Simulation summary

## ScRh$_{3}$P$_{2}$ (space group C2/m)
r2SCAN results
nearest-neighbour bond length d(Rh–P): 2.22 Å
nearest-neighbour bond length d(Sc–P): 2.84 Å
nearest-neighbour bond length d(Sc–Rh): 2.88 Å

## YFe$_{2}$O$_{4}$ (space group P$\bar{1}$)
r²SCAN+U results
magnetic moment per atom: 0.00 μB/atom

## SrCu$_{2}$P$_{4}$ (space group Fddd)
r2SCAN results
mean Bader charge on strontium atoms: 1.49 e
mean Bader charge on copper atoms: 0.22 e
mean Bader charge on phosphorus atoms: -0.48 e

## HoMnSi (space group Pnma)
r2SCAN results
single-crystal elastic constant C11: 180 GPa
single-crystal elastic constant C12: 51.0 GPa
single-crystal elastic constant C13: 46.0 GPa
single-crystal elastic constant C22: 173 GPa
single-crystal elastic constant C23: 64.8 GPa
single-crystal elastic constant C33: 120 GPa

## CaY$_{2}$Sn$_{2}$ (space group P4/mbm)
r2SCAN results
Re ε$_{r}$ at 633 nm wavelength: 6.3
imaginary part of the dielectric constant at a wavelength of 633 nm: 16

## Rb6Si2O7 (space group P21/c), electrons
r²SCAN + SOC results
Seebeck coefficient at 300 K and a carrier concentration of 1e+18 cm⁻³: -387 μV/K
Seebeck coefficient at 300 K and a carrier concentration of 1e+19 cm⁻³: -198 μV/K
Seebeck coefficient at 300 K and a carrier concentration of 1e+20 cm⁻³: -60 μV/K

## chalcopyrite AgAlSe$_{2}$
r2SCAN results
mean static relative permittivity ε$_{s}$: 8.5
mean polar phonon frequency: 31 meV
average phonon energy ⟨ħω⟩: 21 meV

## Y$_{8}$AuAs$_{3}$Te$_{4}$ (space group R$\bar{3}$m)
r²SCAN+rVV10 results
mean energy of the filled arsenic 4p states measured from the Fermi level: -3.14 eV
per-atom electron population of the occupied Te(5s) states: 1.6
mean energy of the filled tellurium 5s states measured from the Fermi level: -12.38 eV
per-atom electron population of the occupied Te(5p) states: 4.6
mean energy of the filled tellurium 5p states measured from the Fermi level: -3.99 eV

## Pb$_{3}$SeO$_{4}$I$_{2}$ (space group Amm2)
r2SCAN results
⟨ε$_{∞}$⟩: 6.321
n$_{∞}$ (orientational average): 2.514

## Rb4NpPu3S8 (space group R-3m)
r²SCAN+rVV10 shifted to the HSE06 gap results
theoretical absorption threshold measured from the band-gap energy: 0.00 eV
E$_{onset}$ (direct absorption, α = 10/μm): 1.95 eV
direct absorption coefficient at 589 nm: 15 per μm
ideal solar cell efficiency for a 0.5 μm thick absorber with direct absorption only: 28.5 %

## BeWN$_{2}$ (space group P6$_{3}$mc)
HSE06 results
theoretical bandgap energy: 1.91 eV

## La$_{2}$Ni$_{3}$Si$_{2}$ (space group P2$_{1}$/c)
r2SCAN results
remark: metallic, and in good metals electrons carry most of the heat
κ$_{e}$ at 300 K (Wiedemann–Franz, PBEsol): 4.4 W/m·K
ratio of bulk modulus to shear modulus: 3.40
longitudinal acoustic velocity: 4.53 km s⁻¹
transverse sound velocity: 2.08 km s⁻¹
mean sound velocity v$_{m}$: 2.34 km s⁻¹
Debye temperature: 264 K
minimal lattice thermal conductivity (k$_{min}$): 0.69 W/m·K

## NH$_{4}$CuPO$_{4}$·H$_{2}$O (space group Pmn2$_{1}$)
r²SCAN+rVV10 results
Cu local moment: 0.73 μB

## InAlN2 (space group Pna21), Al vacancy
r²SCAN with HSE06 band edges results
remark: further charges may be stable
acceptor ionization energy (-/0): 1.96 eV
(-/0) thermodynamic transition level below the conduction band edge: 0.82 eV
(2-/-) thermodynamic transition level above the valence band edge: 2.30 eV
(2-/-) thermodynamic transition level below the conduction band edge: 0.47 eV
(3-/2-) thermodynamic transition level above the valence band edge: 2.76 eV
(3-/2-) thermodynamic transition level below the conduction band edge: 0.02 eV

## LiCaBrCl$_{2}$ (space group P2$_{1}$/m)
r²SCAN+rVV10 results
V/N: 26.0 Å³ per atom

## HoOs2Si2 (space group I4/mmm), (101) surface, ending in Ho over Os
r2SCAN results
work function φ: 3.22 eV

## Ca2Al7 (space group C2/m)
r2SCAN results
magnetic moment per atom: 0.00 μB/atom

## amorphous As57Te38.7Se4.3
HSE06 results
remark: a learned potential made the glass
theoretical electronic band gap ignoring tail states: 1.392 eV

## Cu$_{2}$GeSe$_{3}$ (space group Cc), uniaxial strain ε = +0.5% along [100]
PET-OMat-S (machine-learned potential) results
V/N: 22.3 Å³ per atom
measured: unstrained Cu2GeSe3 (Cc): volume 21.48 Å³/atom (293 K, diffraction)

## (110) Zr$_{2}$AgIn surface (space group P4/mmm), 8.8 Å thick film
r2SCAN results
remark: doubtful
DOS within ~0.2 eV of E$_{F}$: 1.113 states/eV per atom

## B2 ErMg (110)/rhombohedral GeTe (11$\bar{2}$0) Schottky contact
r²SCAN+rVV10 with HSE06 band edges results
remark: this method failed a lab check: a barrier's change between two metals on one substrate; 4f levels left out
Schottky barrier height for electrons: 0.635 eV

## Hf4CN3 (space group R-3m)
r2SCAN results
imaginary dielectric function ε$_{2}$ (interband only) at 3 eV: 2.3
imaginary dielectric function ε$_{2}$ (interband only) at 5 eV: 5.2

## ZnSeO4 (space group Pnma)
r2SCAN results
m$_{h}$* along a: 2.4 m_0
m$_{h}$* (∥ c): 2.9 m_0
effective hole mass parallel to b: 3.5 m_0

## Rh on Ga2AsSb(110)
r2SCAN results
specific interfacial energy: -0.11 J/m2

## Ta2As (space group Pnnm), (010) surface, ending in Ta over TaAs
r2SCAN results
average surface stress (f$_{xx}$ + f$_{yy}$)/2 (positive in tension): 2.6 N/m

## SrAg$_{2}$CuF$_{6}$ (space group P2$_{1}$/c)
r2SCAN results
saturation magnetic polarisation J$_{s}$: 0.079 T

## μ-phase Ta$_{6}$Ni$_{7}$
N12 results
theoretical bandgap energy: 0.00 eV

## CuAu(101) on N-ended Ta2N(−12−11) (ε-Fe2N structure)
r²SCAN+rVV10 results
ideal work of separation: 2.63 J/m2
work of adhesion (capped at twice the metal surface energy): 2.63 J/m2
contact angle θ: 29.3 deg
equilibrium interfacial distance d$_{0}$: 1.49 Å

## BaTiP$_{2}$ (space group P4/nmm)
PET-OMat-S (machine-learned potential) results
C$_{11}$: 80.87 GPa
C$_{12}$: 82.17 GPa
C$_{13}$: 22.82 GPa
C$_{33}$: 87.79 GPa
C$_{44}$: 13.21 GPa

## YRhCuAu (space group Pmmm)
r2SCAN results
CIELAB lightness L*: 81
a* value: 0.00
CIE 1976 b* coordinate: 1
C* (CIELAB color): 1

## Tl$_{2}$Ag$_{2}$PaSe$_{4}$ (space group C2/m)
r²SCAN+rVV10 shifted to the HSE06 gap results
theoretical absorption threshold measured from the band-gap energy: 0.60 eV
E$_{onset}$ (direct absorption, α = 10/μm): 3.46 eV
direct absorption coefficient at 589 nm: 0.43 per μm
ideal solar cell efficiency for a 0.5 μm thick absorber with direct absorption only: 17.8 %

## YPtZn (space group Cmcm)
r2SCAN results
Re ε$_{r}$ at 633 nm wavelength: -5.9
imaginary part of the dielectric constant at a wavelength of 633 nm: 14